Simulation summary

Compound, Space group, System, Method, Cell volume per atom [Å^3/atom], expt.
titania(B), -, [010] axis strained uniaxially by -0.5%, TM, 12.1, unstrained TiO2 (P42/mnm): volume = 10.41 Å³/atom (diffraction)
orthorhombic AuInS₂, "Pnma, orthorhombic", -, r2SCAN+rVV10, 24.2, -
Be4Zn4S7Se, P3m1, -, PET-OMat-S (machine-learned potential), 17.7, -
tetragonal CuHg₂ScSe₄, "I4̄, tetragonal", -, SevenNet-l3i5 (machine-learned potential), 27.8, -
D1a WNi₄, -, -, MACE-MPA-0 (machine-learned potential), 11.8, volume = 11.67 Å³/atom (diffraction)
Zr₀.₇₅Mn₀.₂₅O₂, "P2₁/c, monoclinic", random solid solution, r²SCAN, 11.1, -
Ca2Ag4Ga5, Immm, -, r²SCAN, 20.0, -
tetragonal La₅Mg, "P4/mmm, tetragonal", -, PBEsol, 32.5, -
monoclinic NbZrV₂Se₈, "P2/m, monoclinic", under an applied pressure of 1 GPa, rev-vdW-DF2, 20.9, -
wurtzite beryllium sulphide, "P6₃mc, hexagonal", -, SCAN0, 14.2, -
Hf2O(PO4)2, Cmce, -, r²SCAN, 13.1, -
trigonal Hf₂CoCuGe₂, "P3m1, trigonal", -, r2SCAN+rVV10, 15.5, -
Ga2C, P63/mmc, -, HSE06, 13.7, -
monoclinic Ga₂Te₃ (digallium tritelluride), "Cc, monoclinic", -, r2SCAN+rVV10, 31.2, -
Fe32AsSe8S23, Cm, -, r²SCAN, 20.2, -
Ba4BiP, P4/mmm, -, r2SCAN+rVV10, 42.1, -
monoclinic KNaIn₂I₃Br, "Pm, monoclinic", -, PET-OMAD-S (machine-learned potential), 37.7, -
monoclinic Ga₂Br₄ICl, "Cm, monoclinic", -, MACE-MPA-0+D3(BJ) (machine-learned potential), 28.6, -
hexagonal CaMgPH, "P6₃mc, hexagonal", -, PBEsol, 18.2, -
rhombohedral In₂Ga₃P₃As₂, "R3m, rhombohedral", -, PET-OMAD-S (machine-learned potential), 23.3, -
tetragonal Y₂Ni₄ZnAs₃, "P4̄m2, tetragonal", -, r²SCAN, 15.5, -
tetragonal Tl₂AgCuSe₄, "I4̄, tetragonal", -, r2SCAN+rVV10, 26.9, -
triclinic Ca₃AgC, "P1̄, triclinic", -, r²SCAN, 27.7, -
monoclinic Cr₂GeO₅, "Cc, monoclinic", -, r2SCAN+U, 9.9, -
triclinic NpTeCl₉, "P1̄, triclinic", -, r2SCAN+rVV10, 28.8, -
hexagonal CoPd₅, "P6̄2m, hexagonal", -, r²SCAN, 14.5, -
KCu2P2S6, C2/m, -, r2SCAN+rVV10, 23.6, -
fluorite cerium dioxide, -, biaxially strained by +1% in the (111) plane, PET-OMat-S+D3(BJ) (machine-learned potential), 13.5, "unstrained CeO2 (Fm-3m): volume = 13.19 Å³/atom (295 K, diffraction)"
monoclinic Cu₂ZnMn(AsO₄)₂, "C2/m, monoclinic", -, HSE06, 11.5, -
orthorhombic Nb₂RuB₂, "Immm, orthorhombic", -, r²SCAN, 11.9, -
rhombohedral Cs₂RbEuCl₆, "R3̄m, rhombohedral", -, r2SCAN+rVV10, 38.1, -
triclinic KAg₂NpCl₈, "P1̄, triclinic", -, r2SCAN+U, 29.7, -